{"formula": "monoclinic VO₂", "sg": "Cc", "xc": "r2SCAN+U", "bulk/shear modulus ratio": 1.97, "longitudinal acoustic velocity [km s⁻¹]": 6.87, "v_t [km s⁻¹]": 3.77, "Debye sound velocity v_D [km s⁻¹]": 4.21, "Debye temperature T_D [K]": 558, "κ_L,min [W m⁻¹ K⁻¹]": 1.6, "lab value": "VO2 (phase not stated): Debye temperature = 750 K (150 to 300 K, calorimetric, heat capacity)"}
{"formula": "orthorhombic Sc₃IrAg₂", "sg": "Cmmm", "xc": "r²SCAN", "remark": "metallic, and in good metals electrons carry most of the heat", "bulk/shear modulus ratio": 2.96, "longitudinal acoustic velocity [km s⁻¹]": 4.42, "v_t [km s⁻¹]": 2.14, "Debye sound velocity v_D [km s⁻¹]": 2.40, "Debye temperature T_D [K]": 269, "κ_L,min [W m⁻¹ K⁻¹]": 0.69}
{"formula": "AuPClF3", "sg": "Pnma", "xc": "r2SCAN+rVV10", "bulk/shear modulus ratio": 1.94, "longitudinal acoustic velocity [km s⁻¹]": 2.28, "v_t [km s⁻¹]": 1.26, "Debye sound velocity v_D [km s⁻¹]": 1.40, "Debye temperature T_D [K]": 160, "κ_L,min [W m⁻¹ K⁻¹]": 0.39}
{"formula": "monoclinic C₈H₇FO₃", "sg": "C2", "xc": "r2SCAN+rVV10", "bulk/shear modulus ratio": 2.84, "longitudinal acoustic velocity [km s⁻¹]": 3.99, "v_t [km s⁻¹]": 1.95, "Debye sound velocity v_D [km s⁻¹]": 2.19, "Debye temperature T_D [K]": 309, "κ_L,min [W m⁻¹ K⁻¹]": 0.98}
{"formula": "trigonal BaY₆Si₃B₆O₂₄F₂", "sg": "P3m1", "xc": "r²SCAN", "bulk/shear modulus ratio": 2.07, "longitudinal acoustic velocity [km s⁻¹]": 7.40, "v_t [km s⁻¹]": 4.01, "Debye sound velocity v_D [km s⁻¹]": 4.48, "Debye temperature T_D [K]": 600, "κ_L,min [W m⁻¹ K⁻¹]": 1.7}
{"formula": "Sr3Ga2TaO9", "sg": "P-3m1", "xc": "r²SCAN", "remark": "metallic, and in good metals electrons carry most of the heat", "bulk/shear modulus ratio": 1.91, "longitudinal acoustic velocity [km s⁻¹]": 6.66, "v_t [km s⁻¹]": 3.70, "Debye sound velocity v_D [km s⁻¹]": 4.12, "Debye temperature T_D [K]": 533, "κ_L,min [W m⁻¹ K⁻¹]": 1.5}
{"formula": "trigonal Hf₃TiAs₂P₂", "sg": "P3m1", "xc": "r²SCAN", "remark": "metallic, and in good metals electrons carry most of the heat", "bulk/shear modulus ratio": 1.63, "longitudinal acoustic velocity [km s⁻¹]": 5.31, "v_t [km s⁻¹]": 3.08, "Debye sound velocity v_D [km s⁻¹]": 3.42, "Debye temperature T_D [K]": 388, "κ_L,min [W m⁻¹ K⁻¹]": 0.93}
{"formula": "monoclinic Re₃P₄", "sg": "C2/m", "xc": "r²SCAN", "remark": "metallic, and in good metals electrons carry most of the heat", "bulk/shear modulus ratio": 1.30, "longitudinal acoustic velocity [km s⁻¹]": 5.95, "v_t [km s⁻¹]": 3.66, "Debye sound velocity v_D [km s⁻¹]": 4.04, "Debye temperature T_D [K]": 493, "κ_L,min [W m⁻¹ K⁻¹]": 1.2}
{"formula": "orthorhombic LiCaN", "sg": "Pnma", "xc": "r²SCAN", "bulk/shear modulus ratio": 1.74, "longitudinal acoustic velocity [km s⁻¹]": 7.46, "v_t [km s⁻¹]": 4.26, "Debye sound velocity v_D [km s⁻¹]": 4.73, "Debye temperature T_D [K]": 583, "κ_L,min [W m⁻¹ K⁻¹]": 1.5}
{"formula": "trigonal ZnS", "sg": "P3m1", "xc": "r²SCAN", "bulk/shear modulus ratio": 2.19, "longitudinal acoustic velocity [km s⁻¹]": 5.52, "v_t [km s⁻¹]": 2.94, "Debye sound velocity v_D [km s⁻¹]": 3.29, "Debye temperature T_D [K]": 363, "κ_L,min [W m⁻¹ K⁻¹]": 0.87, "lab value": "ZnS (F-43m): Debye temperature = 339 K (calorimetric, low-temperature heat capacity); ZnS (sphalerite, F-43m): longitudinal speed of sound = 5.31 km/s, transverse speed of sound = 2.56 km/s (mean value for mineral)"}
{"formula": "cubic Ba₂FeScO₆", "sg": "Fm3̄m", "xc": "r2SCAN+U", "bulk/shear modulus ratio": 1.53, "longitudinal acoustic velocity [km s⁻¹]": 6.79, "v_t [km s⁻¹]": 4.01, "Debye sound velocity v_D [km s⁻¹]": 4.44, "Debye temperature T_D [K]": 564, "κ_L,min [W m⁻¹ K⁻¹]": 1.5}
{"formula": "tetragonal Ti₂Ni₂Pt", "sg": "P4/mbm", "xc": "r²SCAN", "remark": "metallic, and in good metals electrons carry most of the heat", "bulk/shear modulus ratio": 2.30, "longitudinal acoustic velocity [km s⁻¹]": 5.62, "v_t [km s⁻¹]": 2.95, "Debye sound velocity v_D [km s⁻¹]": 3.30, "Debye temperature T_D [K]": 413, "κ_L,min [W m⁻¹ K⁻¹]": 1.1}
{"formula": "orthorhombic LaNiIn₂", "sg": "Cmcm", "xc": "r²SCAN", "remark": "metallic, and in good metals electrons carry most of the heat", "bulk/shear modulus ratio": 2.54, "longitudinal acoustic velocity [km s⁻¹]": 3.75, "v_t [km s⁻¹]": 1.91, "Debye sound velocity v_D [km s⁻¹]": 2.14, "Debye temperature T_D [K]": 225, "κ_L,min [W m⁻¹ K⁻¹]": 0.53}
{"formula": "hexagonal LaNi₂", "sg": "P6/mmm", "xc": "r²SCAN", "remark": "metallic, and in good metals electrons carry most of the heat", "bulk/shear modulus ratio": 3.36, "longitudinal acoustic velocity [km s⁻¹]": 4.16, "v_t [km s⁻¹]": 1.92, "Debye sound velocity v_D [km s⁻¹]": 2.16, "Debye temperature T_D [K]": 241, "κ_L,min [W m⁻¹ K⁻¹]": 0.62}
{"formula": "La8Cu2In", "sg": "C2/m", "xc": "r²SCAN", "remark": "metallic, and in good metals electrons carry most of the heat", "bulk/shear modulus ratio": 2.47, "longitudinal acoustic velocity [km s⁻¹]": 2.90, "v_t [km s⁻¹]": 1.49, "Debye sound velocity v_D [km s⁻¹]": 1.66, "Debye temperature T_D [K]": 158, "κ_L,min [W m⁻¹ K⁻¹]": 0.33}
{"formula": "triclinic C₁₄H₁₁N₃S₂", "sg": "P1̄", "xc": "r2SCAN+rVV10", "bulk/shear modulus ratio": 2.34, "longitudinal acoustic velocity [km s⁻¹]": 3.87, "v_t [km s⁻¹]": 2.02, "Debye sound velocity v_D [km s⁻¹]": 2.26, "Debye temperature T_D [K]": 312, "κ_L,min [W m⁻¹ K⁻¹]": 0.95}
{"formula": "cubic K₈SnSb₄", "sg": "Fd3̄m", "xc": "r2SCAN+rVV10", "bulk/shear modulus ratio": 1.83, "longitudinal acoustic velocity [km s⁻¹]": 3.06, "v_t [km s⁻¹]": 1.72, "Debye sound velocity v_D [km s⁻¹]": 1.92, "Debye temperature T_D [K]": 165, "κ_L,min [W m⁻¹ K⁻¹]": 0.30}
{"formula": "rhombohedral Y₈GaTe₄S₃", "sg": "R3̄m", "xc": "r2SCAN+rVV10", "remark": "metallic, and in good metals electrons carry most of the heat", "bulk/shear modulus ratio": 1.61, "longitudinal acoustic velocity [km s⁻¹]": 4.92, "v_t [km s⁻¹]": 2.87, "Debye sound velocity v_D [km s⁻¹]": 3.18, "Debye temperature T_D [K]": 322, "κ_L,min [W m⁻¹ K⁻¹]": 0.69}
{"formula": "BaSbAsO6", "sg": "P312", "xc": "r²SCAN", "bulk/shear modulus ratio": 2.18, "longitudinal acoustic velocity [km s⁻¹]": 5.66, "v_t [km s⁻¹]": 3.02, "Debye sound velocity v_D [km s⁻¹]": 3.37, "Debye temperature T_D [K]": 410, "κ_L,min [W m⁻¹ K⁻¹]": 1.1}
{"formula": "TiNb4Mo5", "sg": "P4/mmm", "xc": "r²SCAN", "remark": "metallic, and in good metals electrons carry most of the heat", "bulk/shear modulus ratio": 3.78, "longitudinal acoustic velocity [km s⁻¹]": 5.66, "v_t [km s⁻¹]": 2.50, "Debye sound velocity v_D [km s⁻¹]": 2.82, "Debye temperature T_D [K]": 330, "κ_L,min [W m⁻¹ K⁻¹]": 0.92}
{"formula": "orthorhombic Ti₄FeRu₃", "sg": "Pmmm", "xc": "r²SCAN", "remark": "metallic, and in good metals electrons carry most of the heat", "bulk/shear modulus ratio": 1.87, "longitudinal acoustic velocity [km s⁻¹]": 6.65, "v_t [km s⁻¹]": 3.71, "Debye sound velocity v_D [km s⁻¹]": 4.14, "Debye temperature T_D [K]": 510, "κ_L,min [W m⁻¹ K⁻¹]": 1.3}
{"formula": "hexagonal TmZn₅", "sg": "P6₃/mmc", "xc": "r²SCAN", "remark": "metallic, and in good metals electrons carry most of the heat", "bulk/shear modulus ratio": 1.77, "longitudinal acoustic velocity [km s⁻¹]": 4.37, "v_t [km s⁻¹]": 2.48, "Debye sound velocity v_D [km s⁻¹]": 2.75, "Debye temperature T_D [K]": 324, "κ_L,min [W m⁻¹ K⁻¹]": 0.81}
{"formula": "Ca2CuF6", "sg": "Cmce", "xc": "r²SCAN", "bulk/shear modulus ratio": 2.11, "longitudinal acoustic velocity [km s⁻¹]": 6.16, "v_t [km s⁻¹]": 3.32, "Debye sound velocity v_D [km s⁻¹]": 3.71, "Debye temperature T_D [K]": 471, "κ_L,min [W m⁻¹ K⁻¹]": 1.3}
{"formula": "GaGeV8S16", "sg": "P-4m2", "xc": "r²SCAN", "bulk/shear modulus ratio": 1.49, "longitudinal acoustic velocity [km s⁻¹]": 5.96, "v_t [km s⁻¹]": 3.55, "Debye sound velocity v_D [km s⁻¹]": 3.93, "Debye temperature T_D [K]": 448, "κ_L,min [W m⁻¹ K⁻¹]": 1.1}